Simulation summary

According to r²SCAN, ScTiB4 [P6/mmm] has a calculated band-gap energy of 0.0 eV.
At the r²SCAN level, Ti₂AgSn [No. 123] shows a reflectance at 450 nm of 49 %, a reflectance at 550 nm of 49 %, a reflectance at 633 nm of 50 % and a reflectance at 650 nm of 50 %.
At the r²SCAN level, Pt₂Cu₃Au₃ [No. 10] (ordered P2/m structure with 53% unlike-atom pairs) shows an E_f of 0.0 eV per atom.
At the r²SCAN+rVV10 level, RbLaSeS [R3m] shows a band center ε_4p − E_VBM of occupied Se states of -0.83 eV, an occupation n_3p per S atom of 4.9 and a band center ε_3p − E_VBM of occupied S states of -1.24 eV.
According to r²SCAN, MoO [No. 141] has an E_f of -1.5 eV per atom.
When Zr3Al (Pm-3m) is measured, the volume is 21.18 Å³/atom (diffraction). According to r²SCAN, L12 Zr₃Al has a volume per atom of 21 Å³/atom.
According to DD-RSH-CAM with spin-orbit coupling, LaAgTiO₄ [No. 129] has a calculated band-gap energy of 3.9 eV.
At the HSE level, Cs2Zn3RhF12 [R-3m] shows a calculated minimum vertical gap between the valence and conduction bands of 1.24 eV.